Formula	Symmetry	Case	Theory	Remark	Result	lab value
CaRh6As4	P-6m2	-	r2SCAN meta-GGA	-	nearest neighbours (Rh–As) 2.43 Å; nearest neighbours (Ca–As) 3.02 Å	-
As4 Mg1 Rh3 Sr2	No. 115	-	r2SCAN meta-GGA	-	electrons per atom (filled shells, Rh 4d) 8.5; band centre from the Fermi level (filled shells, Rh 4d) -2.49 eV; electrons per atom (filled shells, As 4s) 1.7; band centre from the Fermi level (filled shells, As 4s) -11.44 eV; electrons per atom (filled shells, As 4p) 3.9; band centre from the Fermi level (filled shells, As 4p) -3.57 eV	-
Al3 Ga1 P4	No. 215	-	r²SCAN with spin–orbit coupling	-	undoped Seebeck coefficient (900 K) -91 μV/K	-
V5RuGe2	P-4m2	-0.8% uniaxial strain along [100]	r2SCAN meta-GGA	-	density of states within about 0.2 eV of the Fermi level 0.516 states/eV per atom; energy relative to the unstrained cell 0.888 meV/atom; uniaxial stress, positive in tension -2.727 GPa	-
Si1 Sn1	No. 166	-	r2SCAN meta-GGA	-	lattice constant a 4.206 Å; lattice constant c 21.21 Å; density 4.500 g/cm³; mean distance to the nearest neighbour 2.553 Å; shortest distance from Si to its first shell of neighbours 2.515 Å; longest distance from Si to its first shell of neighbours 2.592 Å	-
K2HgO2	I4/mmm	-	r2SCAN meta-GGA	without LO-TO splitting	highest zone-center phonon 621 cm-1	-
Ba2 Ir3 O9(110) slab	No. 197	-	r2SCAN meta-GGA	-	surface energy 1.08 J/m2	-
Ag2 Ca1 Si1 Te4	No. 121	-	r2SCAN meta-GGA	-	powder d 51.3 pm/V; largest d with pump and harmonic polarised alike 70.1 pm/V; Miller ratio 0.190 pm/V	-
F1 Np1 Se2 Tl1	No. 11	-	r²SCAN+rVV10 shifted to the HSE06 gap	-	theoretical onset above band gap 0.19 eV; onset of direct absorption at 10 per μm 2.65 eV; direct absorption at 589 nm 0.00 per μm; efficiency of an ideal solar cell 0.5 μm thick by direct absorption 16.3 %	-
Ba1 Ca1 Cu1 Sb2	No. 36	-	r²SCAN+rVV10	-	width of hyperbolic range 0.00 eV; mean interband ε2 from 800 to 2500 nm 9.2	-
Ir1 Si1 Y1	No. 14	-	r2SCAN meta-GGA	-	mean Bader charge (Y) 1.76 e; mean Bader charge (Ir) -2.11 e; mean Bader charge (Si) 0.35 e	-
NiAuGa	C2/m	-	r2SCAN meta-GGA	-	wavelength (dip in reflectance) 440 nm; reflectance (dip in reflectance) 48 %	-
Ag(NH3)Br	P21/m	-	r²SCAN+rVV10	-	energy above hull 64 meV/atom; cohesive energy 3.17 eV/atom; density 4.24 g/cm³	-
Li2Mg2(SO4)3	Pbcn	Cl on O's site, site 8d at 0.06 0.45 0.64	HSE06 hybrid DFT	-	transition level above valence band (+1/-1) 3.50 eV; transition level below conduction band (+1/-1) 4.27 eV	-
MgPt4Ag	Cmmm	-	r2SCAN meta-GGA	-	formation energy -0.33 eV/atom	-
Ba4 Pt1 Si3	No. 25	-	r2SCAN meta-GGA	-	resistivity times mean free path along worst axis 239 ×10⁻¹⁶ Ω m²	-
ferroelectric lithium tantalate	No. 161	Cl in an interstitial position (Clᵢ)	HSE06 hybrid DFT	-	transition level above valence band (+1/-1) 2.62 eV; transition level below conduction band (+1/-1) 2.78 eV	-
S1 Se2 Sr3	No. 71	-	PET-OMAD-S (machine-learned potential)	-	lowest optical phonon at the zone centre (negative if imaginary) 88.13 cm⁻¹	-
Ba1 Ge2 O6 Zn1	No. 148	-	PBEsol+D3(BJ)+U	-	hole mass (harmonic mean over directions) 1.752 m_e	-
Na3Cu3SeS2	Cmcm	-	r²SCAN+rVV10 with independent particles and HSE06's gap, where absorption reaches 1 per μm	by direct transitions alone, 0.28 eV above the indirect gap	photon energy at which absorption reaches 1 per μm 2.02 eV	-
Li8 O6 Ta1	No. 2	-	r2SCAN meta-GGA	-	bulk modulus 106 GPa	-
Rh5 W1(010) slab	No. 38	t_film = 6.8 Å	r2SCAN meta-GGA	-	density of states within about 0.2 eV of the Fermi level 1.277 states/eV per atom	-
KCuO	I4/mmm	at 300 K	r2SCAN meta-GGA	-	frequency below which heat is carried (50%) 45 cm-1; frequency below which heat is carried (90%) 108 cm-1	-
In2 La1 Ru1	No. 63	-	r2SCAN meta-GGA	-	theoretical band gap 0.00 eV	-
Nb2 Se8 Te1 V1	No. 11	-	r²SCAN+D4	-	density 6.17 g/cm³; energy above competing phases 60 meV/atom; states at Fermi level 0.22 per eV per atom	-
Ag2SiO3	P212121	electrons	HSE06 with spin–orbit coupling	-	highest power factor over relaxation time (600 K) 8.0 ×10¹⁰ W/(m K² s); highest power factor over relaxation time (900 K) 15 ×10¹⁰ W/(m K² s)	-
Ag1 O3 Te1	No. 11	-	r2SCAN meta-GGA	-	volume 13.8 Å³/atom	-
chalcopyrite-type CuPN₂(102) slab	-	-	r2SCAN meta-GGA	-	work function 5.50 eV	-
tetragonal cerium dicarbide	-	-	r²SCANh	-	volume 16.2 Å³/atom	volume 16.21 Å³/atom (diffraction)
La1 Si8 Sr3	No. 115	-	r2SCAN meta-GGA	-	wavelength (dip in reflectance) 410 nm; reflectance (dip in reflectance) 41 %	-
fluorite-type strontium chloride	No. 225	-	HSE06 hybrid DFT	-	theoretical band gap 6.67 eV	band gap 7.5 eV (Cl K and L2)
NbMoB2	Amm2	Ta substituting for Nb, 1 in 7	DFT-LDA	-	density of states within about 0.4 eV of the Fermi level 0.380 states/eV per atom	-